Simulation summary

When CsAgTeS3 (space group #14) is calculated with r2SCAN+rVV10, the volume is 29.0 Å³ per atom.
When MnH2 (space group I4/mmm) (at 5 GPa) is calculated with MS-B86bl (remark: not the ground state), the volume is 5.9 Å³ per atom.
When Cs3Hg2Br7 (space group #65) is calculated with r2SCAN+rVV10, the volume is 35.3 Å³ per atom.
We ran r2SCAN+rVV10 on Al2SbAs (space group Pmn21) and found that its volume is 25.8 Å³ per atom.
When C6H6N2O2Te (space group #2) ((001) in-plane biaxial strain of -1%) is calculated with r2SCAN+D3(BJ), the volume is 11.3 Å³ per atom.
When CdRuNiPb (space group #216) is calculated with SevenNet-0 (machine-learned potential), the volume is 17.1 Å³ per atom.
We ran BEEF-vdW on Ga7As6Sb (space group #160) ((0001) in-plane biaxial strain of +3%) and found that its volume is 26.3 Å³ per atom.
We ran r2SCAN meta-GGA on GaAlBN3 (space group #4) and found that its volume is 9.7 Å³ per atom.
When CuZrSe2 (space group P-3m1) is calculated with optB88-vdW, the volume is 19.5 Å³ per atom.
We ran r2SCAN meta-GGA on CdSb2O6 (space group #162) and found that its volume is 12.8 Å³ per atom.
When ScCo6As4 (space group #187) is calculated with r2SCAN meta-GGA, the volume is 12.9 Å³ per atom.
We ran r2SCAN meta-GGA on Ti6Bi2N (space group P-3m1) and found that its volume is 16.7 Å³ per atom.
We ran MACE-MPA-0 (machine-learned potential) on strontium disulfide (space group #71) and found that its volume is 27.3 Å³ per atom.
When YCu3Ge (space group #99) is calculated with DFT (PBEsol), the volume is 15.9 Å³ per atom.
When KNa2Ca4Fe8As8P4 (space group #2) is calculated with r2SCAN meta-GGA, the volume is 19.3 Å³ per atom.
When C3GeSi10 (space group #160) is calculated with MACE-MPA-0 (machine-learned potential), the volume is 16.4 Å³ per atom.
We ran r2SCAN meta-GGA on CaHPO4 (space group P1) and found that its volume is 11.1 Å³ per atom. When it is measured, the volume is 11.05 Å³/atom (diffraction).
When Pt3Pd4Ge4 (space group #156) is calculated with r2SCAN meta-GGA, the volume is 16.7 Å³ per atom.
When Ca2CdZnTe2Se2 (space group Pmm2) is calculated with r2SCAN meta-GGA, the volume is 33.7 Å³ per atom.
When Hf2N2Te (space group #11) is calculated with r2SCAN+rVV10, the volume is 17.9 Å³ per atom.
When γ-P3N5 (space group Imm2) is calculated with DFT (PBEsol), the volume is 9.4 Å³ per atom. When P3N5 (Imm2) is measured, the volume is 9.25 Å³/atom (diffraction).
We ran r2SCAN meta-GGA on Sc5O7 (space group C2/m) and found that its volume is 10.9 Å³ per atom.
When Li2RuZnC6N6 (space group Fm-3m) is calculated with r2SCAN meta-GGA, the volume is 18.4 Å³ per atom.
When NH4CaBr3 (space group #4) is calculated with r2SCAN+rVV10, the volume is 18.0 Å³ per atom.
When Ti2RuCu (space group #225) is calculated with DFT (PBEsol), the volume is 14.1 Å³ per atom.
We ran r2SCAN meta-GGA on La2CrC2 (space group P42/mnm) and found that its volume is 17.0 Å³ per atom.
We ran PET-OMat-S (machine-learned potential) on HfFe5 (space group #216) ((001) in-plane biaxial strain of -1%) and found that its volume is 12.8 Å³ per atom.
When Mn5VCl12 (space group #12) is calculated with r2SCAN+U+rVV10, the volume is 22.6 Å³ per atom.
When FePTe (space group #14) is calculated with r2SCAN meta-GGA, the volume is 16.6 Å³ per atom.
We ran MACE-MPA-0 (machine-learned potential) on Pd2BiTe (space group #187) (+1.2% uniaxial deformation along [1-100]) and found that its volume is 22.8 Å³ per atom.